First-principles data

compound	space group	case	theory	remark	result	experiment
BaSr5O6	No. 12	-	Boltzmann equation in r2SCAN	-	ratio of the lattice thermal conductivity in r2SCAN at 300 K in the best direction to that in the worst 1.1; lattice thermal conductivity in r2SCAN at 300 K in the worst direction 4.74 W/(m K); mean width of the phonons, as a share of their frequency, in r2SCAN at 300 K 3.7 %; mean lattice thermal conductivity at 300 K by the Boltzmann equation in r2SCAN 4.83 W/(m K)	-
MgAu6Sn	P4/mmm	-	DFT-r2SCAN	-	mean Bader basin volume (Mg) 5.6 Å³; mean Bader basin volume (Au) 20.4 Å³; mean Bader basin volume (Sn) 17.7 Å³	-
crystalline Ti3WC4/a-ZrO2 interface, with 2 O/nm² at the interface	-	-	DFT-r2SCAN	a learned potential made the glass; this method failed its lab check	effective work function 5.081 eV	-
Ba3Y4O9	No. 155	-	DFT-r2SCAN	-	mean Bader basin volume (Ba) 25.6 Å³; mean Bader basin volume (Y) 12.8 Å³; mean Bader basin volume (O) 16.1 Å³	-
Na2Ba2UO2S4	P-1	-	DFT-r2SCAN	-	shear modulus 22.2 GPa; Young's modulus 56.9 GPa; Poisson ratio 0.28; density 4.63 g/cm³; hydrostatic bulk modulus 42.3 GPa; universal anisotropy index 0.94	-
Sr3PbSb2O	No. 107	-	SevenNet-0 (machine-learned potential)	doubtful	energy of mixing from Sr4Sb2O and Pb4Sb2O in the I4mm structure -81.63 meV/atom	-
Co2Fe0.25Ta0.75Ga	No. 225	randomly mixed alloy	DFT-r2SCAN	-	mixing energy 20.8 meV/atom; interaction parameter 0.444 eV per shared site; net spin moment 0.69 μB/atom; density 11.13 g/cm³; volume above Vegard's law 0.4 %	-
a-Sc2O3	-	Ag in an interstitial position (Ag(i)), mean over sites	DFT-r2SCAN	the same calculation in HSE06 failed its lab check; a learned potential made the glass	transition level above valence band (+3/+2) 0.70 eV; transition level above valence band (+2/+1) 0.48 eV; transition level above valence band (+1/0) 3.48 eV; transition level above valence band (0/-1) 3.06 eV; transition level above valence band (+3/+1) 0.59 eV; transition level above valence band (+1/-1) 3.27 eV	-
indium(III) selenide	No. 109	-	r2SCAN and r2SCAN+rVV10	-	refractive indices for light polarised (across c) 2.316; refractive indices for light polarised (along c) 2.247	-
CaTiTeO6	P312	-	DFT-r2SCAN	-	quadrupole coupling size (O) 5.66 MHz; highest NQR line (O) 1.67 MHz	-
(11-20)-oriented CdHgZnTe3 surface	No. 156	6.7 Å film	DFT-PBEsol	-	surface ionization energy 5.14 eV	-
Ba3ZnPtO6	R-3c	F on O's site, in the growth that favours it most	r2SCAN with HSE06 band edges	-	formation energy with Fermi level at valence band top (charge +1) -0.23 eV; formation energy with Fermi level at valence band top (charge 0) 1.89 eV; formation energy with Fermi level at valence band top (charge -1) 4.40 eV	-
NiPS3	C2/m	-	DFT-r2SCAN	-	lattice constant a 5.830 Å; lattice constant b 10.098 Å; lattice constant c 6.906 Å; cell angle β 106.72 degrees	a = 5.81 Å (on the paper's own axes)
Sc3RhAg2	No. 65	-	DFT-r2SCAN	-	formation energy -0.52 eV/atom	-
Li2CdSnS4	Pmn21	-	DFT-r2SCAN	-	formation energy -1.01 eV/atom	-
VAsTe4	No. 12	-	r2SCAN+rVV10	-	nearest neighbours (V–Te) 2.71 Å; nearest neighbours (As–Te) 2.80 Å	-